Simulation summary

When CNTiV [P3m1] is calculated with DFT (PBEsol), the ΔHf is -0.80 eV/atom.
We ran r2SCAN meta-GGA on B2CU2 [I4/mmm] and found that its ΔHf is 0.00 eV/atom.
When Cl5ISr3 [R3m] is calculated with HSE06+D3, the calculated smallest direct gap is 5.70 eV and the ρ is 3.46 g cm⁻³.
We ran r2SCAN+rVV10 on Br4Fr3Ra2Sb [P4/mmm] and found that its ρ is 6.45 g cm⁻³ and its energy above the lowest-energy combination of other phases is 52 meV/atom.
We ran r2SCAN+D3(BJ)-ATM on a 2D sheet of MoReS4 [Pm] (3-layer) and found that its energy of cleavage is 0.34 J/m2.
When Ca2CdFeSn2 [P4/nmm] is calculated with r2SCAN meta-GGA, the ρ is 5.30 g cm⁻³, the energy above the lowest-energy combination of other phases is 135 meV/atom, the atomization energy per atom is 3.15 eV/atom and the Fermi-level density of states is 0.13 per eV per atom.
We ran DFT (PBEsol) on CaCu5-type Cu5Y and found that its mean atomic volume is 14.3 Å³ per atom. In experiments on Cu5Y (P6/mmm), the volume is 14.76 Å³/atom (diffraction).
We ran DFT (PBEsol) on B2 RuTi (remark: without LO-TO splitting) and found that its highest-frequency Γ mode without LO–TO splitting is 232 cm^-1.
When CrTh2VS6 [P21/c] is calculated with r2SCAN meta-GGA, the ρ is 6.14 g cm⁻³, the energy above the lowest-energy combination of other phases is 9 meV/atom and the atomization energy per atom is 5.60 eV/atom.
When GaAlN2 [R3m] is calculated with DFT (PBEsol), the electron effective mass is 0.22 m₀.
We ran DFT (PBEsol) on NbRu2 [I4/mmm] (remark: without LO-TO splitting) and found that its highest-frequency Γ mode without LO–TO splitting is 234 cm^-1.
When AlCRe2Y [Cmcm] is calculated with r2SCAN meta-GGA, the ρ is 10.32 g cm⁻³, the energy above the lowest-energy combination of other phases is 79 meV/atom, the atomization energy per atom is 6.44 eV/atom and the Fermi-level density of states is 0.45 per eV per atom.
We ran r2SCAN meta-GGA on N2TiZr [R-3m] and found that its shear modulus of elasticity is 166.7 GPa and its Young's modulus E is 415 GPa.
We ran r2SCAN meta-GGA on As3PSc4 [Pm-3m] (remark: doubtful: it includes the strain energy of another functional's geometry) and found that its ΔHf is -1.62 eV/atom.
When ISbSe [Pnma] is calculated with optB86b-vdW, the mean atomic volume is 31.7 Å³ per atom. In the lab, it shows a volume of 31.15 Å³/atom (diffraction).
When CoGa2Se4 [I-4] is calculated with r2SCAN meta-GGA, the ρ is 5.10 g cm⁻³, the energy above the lowest-energy combination of other phases is -21 meV/atom and the atomization energy per atom is 3.54 eV/atom.
We ran r2SCAN meta-GGA on HfSnC2 [P-4m2] and found that its harmonic mean of the directional hole effective masses is 0.556 m₀.
When AgAl4 [P-3m1] is calculated with DFT (PBEsol), the ρ is 4.39 g cm⁻³ and the Fermi-level density of states is 0.37 per eV per atom.
We ran DFT (PBEsol) on L10 NiPd [P4/mmm] (1/1 superlattice) and found that its ρ is 10.88 g cm⁻³, its mean NN distance is 2.589 Å, its cell parameter a is 2.663 Å, its cell parameter along the c axis is 3.553 Å, its mean interatomic distance between nickel and its 12 nearest neighbouring atoms is 2.614 Å and its mean interatomic distance between palladium and its 12 nearest neighbouring atoms is 2.614 Å.
When Cl2F2KRb [I4mm] is calculated with r2SCAN+rVV10, the mean atomic volume is 22.6 Å³ per atom.
When rutile-type O2Si (uniaxially strained by +2% along [100]) is calculated with GW (G₀W₀@PBE), the calculated VBM–CBM gap is 8.27 eV. In the lab, unstrained O2Si (P42/mnm) shows an optical gap of 8.75 eV (single crystal, 290 K, optical absorption threshold).
When Co3NPt [Pm-3m] is calculated with r2SCAN meta-GGA, the ρ is 11.77 g cm⁻³, the energy above the lowest-energy combination of other phases is 58 meV/atom, the atomization energy per atom is 4.97 eV/atom and the Fermi-level density of states is 0.86 per eV per atom.
We ran DFT (PBE) on Hg2InTe4Tl [I-42m] and found that its ρ is 6.27 g cm⁻³, its energy above the lowest-energy combination of other phases is 85 meV/atom, its atomization energy per atom is 1.98 eV/atom and its Fermi-level density of states is 0.11 per eV per atom.
We ran isotropic Eliashberg theory in r2SCAN on Li2PdH2 [I4/mmm] and found that its superconducting critical temperature Tc from the isotropic Eliashberg equations is 0.0 K.